| compound | symmetry | system | functional | estimated Ce³⁺ Stokes shift [eV] | estimated PL linewidth of each Ce(III) doublet component at T = 300 K [meV] |
|---|---|---|---|---|---|
| CaMgSiO4 olivine | - | - | an estimate of Ce³⁺'s light (r2SCAN+U ΔSCF and a learned potential's force constants) | 0.30 | 236 |
| Ca10Ac5P4NI20 | P1, triclinic | site: Ac5 | an estimate of Ce³⁺'s light (PBEsol ΔSCF and a learned potential's force constants) | 0.49 | 281 |
| BaSr(CN2)2 | P4/nbm, tetragonal | - | an estimate of Ce³⁺'s light (r2SCAN+U ΔSCF and a learned potential's force constants) | 0.34 | 232 |